| Formula | Space group | System | Theory | Remark | Result | measured |
|---|---|---|---|---|---|---|
| luzonite-type Ga0.75Al0.25As | - | CB electrons | HSE06 + SOC | - | thermoelectric power (TEP) at 600 K with doping of 1e+18 per cubic centimetre -407 uV/K; thermoelectric power (TEP) at 600 K with doping of 1e+19 per cubic centimetre -246 uV/K; thermoelectric power (TEP) at 600 K with doping of 1e+20 per cubic centimetre -132 uV/K | - |
| cubic AlCuGa | F-43m | - | r2SCAN | - | E_form -0.2 eV atom⁻¹ | - |
| P-43m Cu3VS4(110) on top of Pnma GeSe(001) | - | - | r²SCAN+rVV10 | - | shortest nearest-neighbour distance across the interface 2.36 Å | - |
| orthorhombic C2NiY | Amm2 | - | r2SCAN | - | cell parameter a 3.613 Å; b 4.484 Å; lattice parameter c 5.978 Å; crystallographic density D_x 5.885 g/cm3; mean distance to the closest neighbouring atom 1.824 Å | a = 3.573, b = 4.508, c = 6.035 Å (orthorhombic CeNiC2-type, Amm2 setting, powder XRD, on the paper's own axes) |
| cubic O7V2Y2 | Fd-3m | - | r2SCAN | - | E_form -3.2 eV atom⁻¹ | - |
| tetragonal AgNi2Sc2 | P4/mbm | - | r2SCAN | - | shear modulus 39.2 GPa; tensile modulus 105 GPa; Poisson's ratio 0.34; crystallographic density D_x 6.45 g/cm3; modulus of hydrostatic compression 108 GPa; universal anisotropy factor A_U 0.16 | - |
| orthorhombic AlNiTa | Imma | - | r2SCAN | - | electric field gradient V_zz at Ta -6.02 ×10²¹ V/m²; asymmetry parameter of the electric field gradient at Ta 0.82; Ta NQCC (absolute value) 461 MHz; highest-frequency Ta NQR line 91.7 MHz; electric field gradient V_zz at Ni -1.93 ×10²¹ V/m²; asymmetry parameter of the electric field gradient at Ni 0.89 | - |
| tetragonal Hf2Ni4Sb4Zr | I-42m | CB electrons | r²SCAN + SOC | The undoped crystal's own electrons and holes change the coefficient by 10 μV/K or more up to 10¹⁸ per cm³ at 600 K and up to 10¹⁹ at 900 K, and the second set's often at heavier doping and lower temperature too. Those values hang on the gap, and on giving electrons and holes the same relaxation time. HSE06 gives these bands a gap of 0.87 eV | thermoelectric power (TEP) at 600 K with doping of 1e+18 per cubic centimetre -649 uV/K; thermoelectric power (TEP) at 600 K with doping of 1e+19 per cubic centimetre -475 uV/K; thermoelectric power (TEP) at 600 K with doping of 1e+20 per cubic centimetre -281 uV/K; thermoelectric power (TEP) at 600 K with doping of 1e+21 per cubic centimetre -117 uV/K | - |
| orthorhombic AuIn2Sr | Cmcm | - | r2SCAN | - | λ_dip (reflectance) 630 nm; reflectivity at the dip wavelength 55 % | - |
| hexagonal Cl5Cs12O3 | P-62m | - | r²SCAN+rVV10 | - | electric field gradient V_zz at O -1.10 ×10²¹ V/m²; asymmetry parameter of the electric field gradient at O 0.78; O NQCC (absolute value) 0.681 MHz; highest-frequency O NQR line 0.187 MHz | - |
| (H3O)(HF)3F | P-1 | - | r²SCAN+rVV10 shifted to the HSE06 gap | - | 589 nm refractive index along an indicatrix axis inclined at 38° to b 1.31; 589 nm refractive index along an indicatrix axis inclined at 52° to b 1.35; n (λ = 589 nm, E at 31° to c) 1.40 | - |
| 2H-MoS2 | P63/mmc | Se on S's site next to interstitial H | HSE06 | - | charge-state transition level (+/0) referenced to the VBM 1.02 eV; charge-state transition level (+/0) under the CBM 0.42 eV; charge-state transition level (0/-) referenced to the VBM 1.16 eV; charge-state transition level (0/-) under the CBM 0.28 eV | - |